Simulation summary

HfMnSi in Pnma / DFT (r2SCAN) / bulk modulus K: 138 GPa
Rh2CaGe2 in I4/mmm / DFT (r2SCAN) / EFG Vzz (Ge): 4.42 ×10²¹ V/m² / Ge quadrupolar asymmetry parameter ηQ: 0.00 / magnitude of CQ(Ge): 20.9 MHz / highest zero-field quadrupole resonance frequency of the Ge nuclei: 3.49 MHz
La2ReO5 in I4/m, holes / HSE06+SOC / maximum power factor divided by relaxation time at room temperature: 14 ×10¹⁰ W/(m K² s) / maximum power factor divided by relaxation time at 600 K: 18 ×10¹⁰ W/(m K² s) / maximum power factor divided by relaxation time at 900 K: 19 ×10¹⁰ W/(m K² s)
Si5O6N4H4 in I-4 / r²SCAN+rVV10 / density: 1.59 g cm⁻³ / E_compound − E_competing phases: 55 meV/atom / atomisation energy per atom: 5.50 eV/atom
NbLiCs2Se4 in Fddd / r²SCAN+rVV10 shifted to the HSE06 gap / refractive index along the a axis at 589 nm: 2.39 / refractive index at 589 nm for light polarized along b: 2.30 / refractive index for 589 nm light polarised parallel to the c-axis: 2.27
Li6Ni2CuN3 in P-3m1, double counting: fixed, bands: r2scan, kelvin: 600 / r²SCAN+DMFT at 600 K with a fixed double counting, paramagnetic / charge gap of the paramagnetic DMFT solution: 0.0 eV / DMFT long-time local moment along one axis in the paramagnetic state, maximum over sites: 0.42 μB / largest equal-time local moment ⟨m_z²⟩^(1/2) from dynamical mean-field theory (DMFT): 1.07 μB
ZrVO3 in R-3 / r²SCAN+U / bulk modulus K: 163 GPa
orthorhombic titanium digermanide (111)/cubic magnesium oxide (100) / r²SCAN+rVV10 (remark: this method failed a lab check: work of separation) / work of separation (WoS): 0.401 J m⁻²
CaTlAlS4 in Cmcm / DFT (LDA) / calculated min. direct gap: 0.535 eV
Zr7Cu4S16 in R3m, vanadium replacing Zr, 9b site (0.16, 0.84, 0.39) / r²SCAN with HSE06 band edges / (0/+1) donor level above the valence band: 0.35 eV / (0/+1) donor level below the conduction band: 0.74 eV / (-1/0) acceptor level above the valence band: 0.70 eV / (-1/0) acceptor level below the conduction band: 0.39 eV
CuRb3O2 in P4_12_12 / hybrid DFT (HSE06) / V/N: 24.2 Å³ per atom; vs expt.: CuRb3O2 (P21/c): volume 23.79 Å³/atom (diffraction)
PdGeS3 in C2/m, F replacing S (FS), site multiplicity 4, Wyckoff letter i, coordinates 0.13, 0, 0.97 / r²SCAN+rVV10 with HSE06 band edges / ZPL position for hole capture by a center of charge 0: 1.41 eV / relaxation energy for hole capture in charge state 0: 0.70 eV / average phonon energy ⟨ħω⟩ for hole trapping at a defect of charge 0: 23 meV / lower bound on the electron–phonon coupling strength (Huang–Rhys S) for hole capture at defect charge 0: 30.2 / classical barrier for nonradiative hole capture in charge state 0: 0.18 eV / emission maximum assuming radiative hole capture by a center of charge 0: 0.71 eV